First-principles data

PBE predicts that Ruddlesden-Popper Mn$_{2}$O$_{7}$Sr$_{3}$ has an enthalpy of formation of -2.38 eV per atom.
r2SCAN+rVV10 predicts that orthorhombic Bi$_{3}$Br$_{2}$LiO$_{4}$ (space group Amm2, orthorhombic) has a D$_{calc}$ of 7.59 g/cm³ and an energy relative to competing phases of -48 meV per atom.
PET-OMat-S+D3(BJ) (machine-learned potential) predicts that an isolated sheet of monoclinic Cl$_{2}$N$_{2}$SnZr (space group C2/m, monoclinic) (2-layer) has a cleavage energy E$_{cl}$ of 0.24 J/m2.
PET-OMat-S (machine-learned potential) predicts that a neutral N vacancy (site 2 of 8) in HfSi2N4 (space group Pm) (28-atom cell, from the pure elements) has a formation energy of 3.21 eV.
r²SCAN predicts that tetragonal RbSe$_{2}$Tl (space group I4/mcm, tetragonal) has an atomic volume of 31.8 Å3/atom.
r²SCAN predicts that tetragonal BeCo$_{2}$Ni$_{2}$ (space group I4/mmm, tetragonal) has a shear modulus of 111 GPa and a Young's modulus of 282 GPa.
HSE06 predicts that Cu3AsS4 (space group Pmn21) has a calculated minimum direct band gap of 0.97 eV. Experimentally, Cu3AsS4 (Pmn21) has a smallest direct gap of 1.44 eV (optical and photocurrent spectra).
r²SCAN gives orthorhombic CaO$_{5}$SiTi (space group Cmme, orthorhombic) a bulk elastic modulus of 107 GPa. Experiment gives CaO5SiTi (titanite structure, A2/a, C2/c) a bulk modulus of 131.4 GPa (isothermal, high-pressure phase, fit to data above 3.6 GPa, K' fixed at 4, high-pressure X-ray diffraction).
vdW-DF-cx gives rhombohedral Ge$_{2}$I$_{2}$Te (space group R3m, rhombohedral) a magnetic moment of 0.00 Bohr magnetons per atom.
r²SCAN gives half-Heusler CoSbTi a calculated direct gap E$_{g}$,dir of 1.920 eV.
PBEsol gives tetragonal Ga$_{2}$InLu (space group P4/mmm, tetragonal) a bulk resistivity at room temperature of 11.8 uOhm cm.
PBEsol gives RhCu (space group P3m1) a density of electronic states g(E) within roughly 0.2 eV on either side of the Fermi level of 1.044 states/eV per atom, an average v$_{F}$ of 3.409 10⁵ m/s, an intraband plasma frequency ω$_{p}$ (isotropic average) of 5.830 eV, a Drude plasma frequency for light polarized in the basal plane of 6.156 eV, an intraband plasma energy for polarisation parallel to the c axis of 5.117 eV and a ρ$_{0λ}$ averaged over transport directions of 7.090 10⁻¹⁶ Ω m².
PBE gives AlB2-type B$_{2}$Hf (under uniaxial strain of -1.6% in the [0001] direction) an atomic volume of 9.9 Å3/atom. Experimentally, unstrained B2Hf (P6/mmm) has a volume of 9.90 Å³/atom (diffraction).
PBEsol+DMFT at 600 K with a fixed double counting, paramagnetic gives monoclinic Co$_{2}$S$_{3}$Se (space group Pm, monoclinic) (double counting: fixed, kelvin: 600) an energy gap from paramagnetic DMFT of 0.0 eV, a correlation-induced mass enhancement calculated with DMFT of 2.7, an electronic specific heat coefficient γ per formula unit from dynamical mean-field theory of 45.2 mJ/(mol K²), a maximum single-axis long-lived local moment of the paramagnetic phase from DMFT of 0.9 Bohr magnetons and a largest single-axis instantaneous local moment from dynamical mean-field theory of 1.55 Bohr magnetons.
LDA predicts that MgCdZn2Te4 (space group Cm) has a hole effective mass m$_{h}$* harmonically averaged over directions of 0.181 m₀.
r2SCAN+U predicts that rhombohedral La$_{2}$NiO$_{6}$Zn (space group R$\bar{3}$, rhombohedral) has a D$_{calc}$ of 7.19 g/cm³ and an energy relative to competing phases of 2 meV per atom.
r²SCAN predicts that rhombohedral Be$_{2}$N$_{3}$Ti$_{2}$ (space group R$\bar{3}$m, rhombohedral) has a magnetic moment of 0.00 Bohr magnetons per atom.
PBE predicts that hexagonal Al$_{3}$CaPd$_{2}$ (space group P6/mmm, hexagonal) has a magnetic moment of 0.00 Bohr magnetons per atom.
r²SCAN predicts that half-Heusler LiMgP (space group F$\bar{4}$3m, cubic) has an atomic volume of 17.9 Å3/atom.
PBEsol predicts that tetragonal ordered ZnSe$_{0.5}$Te$_{0.5}$ (space group P$\bar{4}$m2, tetragonal) (under uniaxial strain of +2% in the [001] direction) has a hole effective mass m$_{h}$* harmonically averaged over directions of 0.181 m₀, a strain energy of 1.277 meV per atom and a tension-positive uniaxial stress of 0.947 GPa.
PET-MAD-S 1.6+D3(BJ) (machine-learned potential) predicts that an isolated sheet of rhombohedral Sb$_{2}$Se$_{3}$ (number of layers: 1) has a cleavage energy E$_{cl}$ of 0.37 J/m2.
self-consistent phonons (a learned potential corrected by r2SCAN, on DFT's structure as the potential relaxed it when warm) predicts that chalcopyrite CuGaSe$_{2}$ (space group I$\bar{4}$2d, tetragonal) (temperature: 300) has a minimum static SCPH frequency in the supercell at 300 K with a machine-learned potential corrected to r2SCAN of 36 cm^-1, a static-limit frequency of the lowest-lying mode that doubles the unit cell, from SCPH at 300 K with a machine-learned potential corrected to the r2SCAN level of 52 cm^-1, a static frequency of the lowest Γ-point optical phonon at 300 K from SCPH with an r2SCAN-corrected potential of 62 cm^-1, a SCPH static frequency of the lowest Γ-point optical mode (if polar) at 300 K with an r2SCAN-corrected MLIP of 62 cm^-1, a σ^A (300 K, SCPH, r²SCAN-corrected ML potential) of 0.25 and a V(300 K) from SCPH with an ML potential corrected to r²SCAN of 22.04 Å3/atom. Measurements on it find a volume of 21.76 Å³/atom (293 K, diffraction).
PBE0 gives naquite (FeSi) (under 12 GPa) (remark: doubtful) a calculated direct gap E$_{g}$,dir of 1.849 eV. Experimentally, FeSi (P213) at ambient pressure has a smallest direct gap of 0.08 eV (single crystal, 4.2 K, infrared reflectivity and THz spectroscopy).
r²SCAN gives LiRh4AlGe2 (space group R-3m) a magnetic moment of 0.00 Bohr magnetons per atom.
PBEsol predicts that tetragonal CNTaZr (space group P4/mmm, tetragonal) has an atomic volume of 11.4 Å3/atom.
PBE predicts that 9R Li (space group R-3m) has a c-axis resistivity–mean free path product of 9.395 10⁻¹⁶ Ω m² and an energy relative to the body-centred cubic (bcc) structure of -2.52 meV per atom.
r²SCAN predicts that cubic Co$_{4}$LiO$_{8}$ (space group F$\bar{4}$3m, cubic) has an atomic volume of 9.5 Å3/atom.
r2SCAN+rVV10 gives tetragonal La$_{3}$MoN$_{5}$ (space group I4/mcm, tetragonal) a magnetic moment of 0.00 Bohr magnetons per atom.
r²SCAN gives BaSnN2 (space group R-3m) a magnetic moment of 0.00 Bohr magnetons per atom.
r2SCAN+rVV10 predicts that cubic BiCsK$_{2}$ (space group Fm$\bar{3}$m, cubic) has a shear modulus of 10 GPa and a Young's modulus of 24 GPa.
MACE-MPA-0 (machine-learned potential) predicts that Ag3Cu3Sn2 (space group P-6m2) has an enthalpy of formation of 0.07 eV per atom.
HSE06 gives trigonal N$_{2}$SZr$_{2}$ (space group P$\bar{3}$m1, trigonal) a calculated minimum direct band gap of 2.59 eV, a D$_{calc}$ of 5.59 g/cm³ and an energy relative to competing phases of 13 meV per atom.